DFT results

Calculations on FeNiP in #189 with r²SCAN yield an energy above hull of 12 meV/atom, a cohesive energy of 4.66 eV/atom, a states at Fermi level of 0.42 per eV per atom, an unenhanced Sommerfeld coefficient of 3.00 mJ/(mol K²) and a density of 7.16 g/cm³.

Calculations on B2 CoGa in #221 (at p = 3 GPa) with GGA-PBEsol yield a mean linear thermal expansion coefficient at 300 K of 10.81 10⁻⁶/K, a mean Grüneisen parameter at 300 K of 2.037, a heat capacity at constant pressure at 300 K of 47.70 J/(mol K) and an entropy at 298.15 K of 56.78 J/(mol K).

With PBEsol+DMFT, we obtain for Co₃Ru₂ in #123 an electronic heat capacity coefficient γ of 43.100 mJ/(mol K²).

With PBEsol+DMFT, we obtain for ordered Cr₃Sn₀.₇₅Si₀.₂₅ in #202 an electronic heat capacity coefficient γ of 8.920 mJ/(mol K²).

In experiments on FeGa3 (P42/mnm), the volume is 16.12 Å³/atom (diffraction). With r²SCAN, we obtain for iron trigallide (FeGa3) in #136 a volume at 300 K of 15.68 Å³/atom, a density at 300 K of 7.02 g/cm³, a static bulk modulus of 117 GPa, a bulk modulus at 0 K of 115 GPa, a bulk modulus at 300 K of 113 GPa and a heat capacity at constant pressure at 300 K of 93.2 J/(mol K).

Experiment gives BaSi2 (Pnma) at ambient pressure a linear thermal expansion coefficient of 8.2 10⁻⁶/K (293 to 923 K). With GGA-PBEsol, we obtain for EuGe2-type barium disilicide (BaSi2) (at p = 1 GPa) a lowest optical phonon at the zone centre (negative if imaginary) of 149.0 cm⁻¹, a mean linear thermal expansion coefficient at 300 K of 9.636 10⁻⁶/K, a thermal expansion coefficient across the c axis at 300 K of 11.55 10⁻⁶/K, a thermal expansion coefficient along the c axis at 300 K of 5.806 10⁻⁶/K, a mean Grüneisen parameter at 300 K of 1.117 and a heat capacity at constant pressure at 300 K of 69.36 J/(mol K).

Calculations on lanthanum chromate(V) (LaCrO4) in #88 (in the unit cell of LaMoO₄) with PBEsol+DMFT yield an electronic heat capacity coefficient γ of 31.434 mJ/(mol K²).

Calculations on PdAuZn₆ in #12 with r²SCAN yield an energy above hull of 61 meV/atom, a cohesive energy of 2.26 eV/atom, a states at Fermi level of 0.23 per eV per atom, an unenhanced Sommerfeld coefficient of 4.24 mJ/(mol K²), a density of 9.86 g/cm³ and a formation energy with spin-orbit coupling of -0.220 eV/atom.

Experiment gives unstrained MoC (phase not stated) a Sommerfeld coefficient of 4.4 mJ/(mol K²) (nearly stoichiometric, composition closest to 1:1). With PBEsol+DMFT, we obtain for gamma-molybdenum monocarbide (MoC) ((101̄0) plane strained biaxially by +2%) an electronic heat capacity coefficient γ of 1.064 mJ/(mol K²).

With r²SCAN, we obtain for La₂FeAl₃ in #194 an energy above hull of 79 meV/atom, a cohesive energy of 4.24 eV/atom, a states at Fermi level of 0.65 per eV per atom, an unenhanced Sommerfeld coefficient of 9.24 mJ/(mol K²) and a density of 5.31 g/cm³.

In the lab, Zn2TiO4 (P4322) shows a volume of 10.81 Å³/atom (diffraction). In the lab, Zn2TiO4 (Fd-3m) shows a heat capacity of 137.3 J/(mol K) (298.15 K). In the lab, Zn2TiO4 (alloy, Fd-3m) shows a bulk modulus of 162 GPa (synchrotron XRD in a diamond-anvil cell). In the lab, Zn2TiO4 (spinel, Fd-3m) shows a density of 5.12 g/cm³. With r²SCAN, we obtain for ordered inverse spinel zinc orthotitanate (Zn2TiO4) a volume at 300 K of 10.90 Å³/atom, a density at 300 K of 5.28 g/cm³, a static bulk modulus of 179 GPa, a bulk modulus at 0 K of 174 GPa, a bulk modulus at 300 K of 171 GPa and a heat capacity at constant pressure at 300 K of 139.3 J/(mol K).

Calculations on amorphous Zr₁₆.₇La₉.₁Si₄.₉Ti₄.₂O₆₅.₂ with r2SCAN+rVV10 (remark: a learned potential made the glass) yield a vibrational entropy at 300 K of 2.35 k_B per atom and a zero-point energy of 70.3 meV/atom.